CaZn2F6 (P-31m), electrons as charge carriers
functional: HSE06 + spin-orbit coupling
Seebeck coefficient at 600 K (doping 1e+18 per cm³): -504 μV/K
Seebeck coefficient at 600 K (doping 1e+19 per cm³): -308 μV/K
Seebeck coefficient at 600 K (doping 1e+20 per cm³): -131 μV/K

TiSn2 (I4/mcm)
functional: r2SCAN+D3(BJ)-ATM
density of states within about 0.4 eV of the Fermi level: 0.580 states/eV per atom

BaZnB2O5 (C2)
functional: r2SCAN meta-GGA
theoretical band gap: 4.17 eV

silicon lanthanum scandium oxynitride glass (La/(Si+La+Sc) = 0.27, Sc/(Si+La+Sc) = 0.1, N/(N+O) = 0.2)
functional: r2SCAN meta-GGA
remark: a learned potential made the glass
formation energy: -2.825 eV/atom

vacancy-ordered double perovskite Cs2PtCl6 (Fm-3m)
functional: DFT (PBEsol)
volume: 29.3 Å³ per atom
expt.: volume = 29.35 Å³/atom (diffraction)

CaAl2O4 (P21/m), Ca_Al center, 2e Wyckoff site, (x, y, z) = (0.35, 0.25, 0.87)
functional: r2SCAN with HSE06 band edges
remark: further charges may be stable
unpaired electrons (charge 0): 1
unpaired electrons (charge -1): 0.00

RbScCr2O8 (P-3m1)
functional: r2SCAN meta-GGA
bulk modulus: 34 GPa

SrMnRhO6 (P312), T = 600 K
functional: r2SCAN meta-GGA
lattice thermal conductivity (a): 3.9 W/(m K)
lattice thermal conductivity (b): 3.9 W/(m K)
lattice thermal conductivity (c): 1.9 W/(m K)

Ba2IrO5 (Pnma)
functional: r2SCAN and HSE06
electronic permittivity: 5.23
ionic permittivity: 14.2
refractive index: 2.29
birefringence: 0.110
reflectance below the gap: 0.153
electronic polarisability: 16.8 Å³ per formula unit

CaCd3Br8 (R-3m)
functional: r2SCAN+rVV10
electrons per atom (filled shells, Cd 4d): 10
band centre from the valence band top (filled shells, Cd 4d): -6.93 eV
electrons per atom (filled shells, Br 4p): 5.6
band centre from the valence band top (filled shells, Br 4p): -1.29 eV

Nb2NiRuSn2 (I-42d), Sn vacancy, in the growth that favours it most
functional: r2SCAN with HSE06 band edges
remark: further charges may be stable
formation energy with Fermi level at valence band top (charge +2): 3.69 eV
formation energy with Fermi level at valence band top (charge +1): 3.95 eV
formation energy with Fermi level at valence band top (charge 0): 4.33 eV

Y2Rh3PtGa4 (P-4m2)
functional: r2SCAN meta-GGA
unscreened plasma energy of free electrons: 4.48 eV
least unscreened plasma energy over polarisations: 3.63 eV
lowest plasmon: 13.82 eV
plasmonic quality −ε1/ε2 at 633 nm: 0.28
sunlight absorbed by an opaque piece: 37 %
daylight through a 10 nm film: 30 %